crystal & space group & case & experiment & theory & remark & result \\
\hline
K3NaFeCl6 & R-3c & Rb substituting for K, 1 in 12 & - & r2SCAN+rVV10 & doubtful: the cells may differ in a second way, such as a distortion that only some of them made, so their differences needn't come from the stated change & calculated width of the largest electronic gap close to EF 1.457 eV; calculated energy gap between occupied and unoccupied states 1.134 eV \\
Sc2Bi2Sb2Te9 & - & neutral Te-site vacancy (V_Te) (site 3 of 9) in a sheet, supercell of 30 atoms & - & HSEsol & doubtful & calculated width of the largest electronic gap close to EF 0.386 eV; calculated energy gap between occupied and unoccupied states 0.386 eV \\
RuAgF6 & No. 163 & - & - & TM & - & calculated width of the largest electronic gap close to EF 1.614 eV; calculated energy gap between occupied and unoccupied states 0.658 eV \\
Mg2AlBiO6 & No. 146 & Ti substitutional on Al (Ti_Al), sublattice concentration 1/4 & - & HSE06 hybrid DFT & - & calculated width of the largest electronic gap close to EF 2.625 eV; calculated energy gap between occupied and unoccupied states 0.000 eV \\
KNbO3 & P4mm & Ca substituting for K, 25% Ca & - & HSE06 hybrid DFT & - & calculated width of the largest electronic gap close to EF 3.031 eV; calculated energy gap between occupied and unoccupied states 0.000 eV \\
Cd4S3Se & No. 156 & - & - & DFT (PBEsol) & - & calculated width of the largest electronic gap close to EF 0.725 eV; calculated energy gap between occupied and unoccupied states 0.725 eV \\
Hf5S3Se7 & No. 156 & I substitutional on S (I_S) (site 1 of 3), sublattice concentration 1/9 & - & HSE06+D3(BJ) & doubtful: the moment doesn't fit the electron count, so bands are partly filled on this k-mesh & calculated width of the largest electronic gap close to EF 0.687 eV; calculated energy gap between occupied and unoccupied states 0.000 eV; total magnetic moment per cell 0.500 μB; maximum local spin moment 0.109 μB \\
RbCN5O2 & No. 1 & - & - & HSE06 hybrid DFT & - & calculated width of the largest electronic gap close to EF 4.292 eV; calculated energy gap between occupied and unoccupied states 4.292 eV \\
NaLiTe & No. 189 & As substitutional on Te (As_Te) (next to 6 Li and 3 Na), sublattice concentration 1/9 & - & DD-RSH-CAM & - & calculated width of the largest electronic gap close to EF 2.178 eV; total magnetic moment per cell 1 μB; maximum local spin moment 0.303 μB \\
wurtzite-derived magnesium germanium nitride & - & Co substitutional on Ge (Co_Ge), 12.5% Co-doped & MgGeN2 (Pna21): band gap = 4.28 eV (film, optical transmittance) & r2SCAN0 & doubtful: the run may have ended in a false, metastable or unconverged electronic or spin state & calculated width of the largest electronic gap close to EF 1.810 eV; calculated energy gap between occupied and unoccupied states 1.688 eV; total magnetic moment per cell 3 μB; maximum local spin moment 2.654 μB \\
W4STe7 & No. 6 & As substitutional on Te (As_Te) (site 6 of 7), sublattice concentration 1/14 & - & r2SCAN meta-GGA & doubtful: the moment doesn't fit the electron count, so bands are partly filled on this k-mesh & calculated width of the largest electronic gap close to EF 0.349 eV; calculated energy gap between occupied and unoccupied states 0.000 eV \\
In4GaAl3P8 & No. 8 & Ge substitutional on Al (Ge_Al) (site 2 of 2), sublattice concentration 1/6 & - & HSE06 hybrid DFT & - & calculated width of the largest electronic gap close to EF 1.464 eV; calculated energy gap between occupied and unoccupied states 0.000 eV \\
LaLuO3 & Pnma & Y substituting for Lu, 1 in 8 & undoped LaLuO3 (perovskite, Pnma): optical gap = 5.6 eV & HSE06 hybrid DFT & - & calculated width of the largest electronic gap close to EF 6.359 eV; calculated energy gap between occupied and unoccupied states 6.359 eV \\
Bi4Sb2SeTe8 & - & two-dimensional structure & - & HSE06 hybrid DFT & - & calculated width of the largest electronic gap close to EF 1.135 eV; calculated energy gap between occupied and unoccupied states 1.135 eV \\
Ga6P5Sb & No. 8 & Pb substitutional on Ga (Pb_Ga) (site 1 of 4), sublattice concentration 1/18 & - & DFT (PBEsol) & - & calculated width of the largest electronic gap close to EF 0.399 eV; calculated energy gap between occupied and unoccupied states 0.000 eV \\
ScCuOS & No. 166 & N substitutional on O (N_O), sublattice concentration 1/8 & - & DFT-LDA & - & calculated width of the largest electronic gap close to EF 0.959 eV; calculated energy gap between occupied and unoccupied states 0.000 eV \\
scheelite zirconium germanate & - & - & - & B3LYP & - & calculated width of the largest electronic gap close to EF 5.945 eV; calculated energy gap between occupied and unoccupied states 5.945 eV \\
copper zinc silicon selenide & No. 31 & Ge substitutional on Si (Ge_Si), sublattice concentration 1/4 & undoped Cu2ZnSiSe4 (wurtz-stannite, Pmn21): band gap = 2.15 eV (indirect, E perpendicular to c, extrapolated to 0 K) & DFT (PBEsol) & - & calculated width of the largest electronic gap close to EF 0.276 eV; calculated energy gap between occupied and unoccupied states 0.276 eV \\
chalcopyrite copper aluminum ditelluride & - & - & band gap = 2.06 eV & CAM-B3LYP & - & calculated width of the largest electronic gap close to EF 4.873 eV; calculated energy gap between occupied and unoccupied states 4.873 eV \\
Fe4TiSi3 & No. 123 & N substitutional on Si (N_Si) (site 3 of 3), sublattice concentration 1/12 & - & HSE06 hybrid DFT & - & calculated width of the largest electronic gap close to EF 0.653 eV; calculated energy gap between occupied and unoccupied states 0.000 eV \\
LaAgCdP2 & P3m1 & neutral Cd vacancy, 45-atom cell & - & HSE06 hybrid DFT & - & calculated width of the largest electronic gap close to EF 1.048 eV; calculated energy gap between occupied and unoccupied states 0.000 eV \\
Ba3SrTa2O9 & No. 164 & - & - & r2SCANh & - & calculated width of the largest electronic gap close to EF 4.828 eV; calculated energy gap between occupied and unoccupied states 4.828 eV \\
KAcCl4 & No. 123 & neutral Cl-site vacancy (V_Cl), supercell of 24 atoms & - & HISS & - & calculated width of the largest electronic gap close to EF 4.894 eV; calculated energy gap between occupied and unoccupied states 1.147 eV; total magnetic moment per cell 1 μB; maximum local spin moment 0.072 μB \\
GaAl7N7As & No. 6 & neutral Al-site vacancy (V_Al) (site 1 of 7), supercell of 32 atoms & - & r2SCAN0 & doubtful: the moment doesn't fit the electron count, so bands are partly filled on this k-mesh & calculated width of the largest electronic gap close to EF 0.699 eV; calculated energy gap between occupied and unoccupied states 0.000 eV; total magnetic moment per cell 2 μB; maximum local spin moment 0.467 μB \\